First-principles data

- face-centered cubic Pb: PET-OMAD-S (machine-learned potential) longitudinal sound speed in the polycrystalline material 2.083 km s⁻¹, transverse sound velocity v_t of the polycrystalline aggregate 0.840 km s⁻¹, Debye characteristic temperature from elastic data 91.10 K; vs experiment: longitudinal speed of sound = 1.96 km/s (298 K), transverse speed of sound = 690 m/s (298 K, rolled), Debye temperature = 86 K (bulk metal)
- cubic BaSnO3 in Pm-3m, at 10 GPa: PET-OMAD-S (machine-learned potential) longitudinal sound speed in the polycrystalline material 6.678 km s⁻¹, transverse sound velocity v_t of the polycrystalline aggregate 3.818 km s⁻¹, Debye characteristic temperature from elastic data 533.8 K; vs experiment: BaSnO3 (Pm-3m) at ambient pressure: transverse speed of sound = 3814 m/s (ceramic, 95% dense, ultrasonic pulse-echo), Debye temperature = 522 K (ceramic, from elastic constants, 95% dense, ultrasonic pulse-echo); BaSnO3 (cubic, Pm-3m) at ambient pressure: longitudinal speed of sound = 6373 m/s (ceramic, about 95% dense, ultrasonic pulse-echo)
- rock-salt SnTe in Fm-3m: DFT (PBE) longitudinal sound speed in the polycrystalline material 3.524 km s⁻¹, transverse sound velocity v_t of the polycrystalline aggregate 2.099 km s⁻¹, Debye characteristic temperature from elastic data 216.4 K; vs experiment: longitudinal speed of sound = 3250 m/s (ultrasonic pulse echo), transverse speed of sound = 1838 m/s, Debye temperature = 170.5 K (NaCl type, 4.5e+20 carriers per cm³, from elastic constants)
- zincblende ZnS in F-43m, no. 216: PET-OMat-S (machine-learned potential) longitudinal sound speed in the polycrystalline material 5.342 km s⁻¹, transverse sound velocity v_t of the polycrystalline aggregate 2.896 km s⁻¹, Debye characteristic temperature from elastic data 353.2 K; vs experiment: longitudinal speed of sound = 5.36 km/s (sphalerite), transverse speed of sound = 2.78 km/s (from the shear modulus and density), Debye temperature = 315 K (zincblende)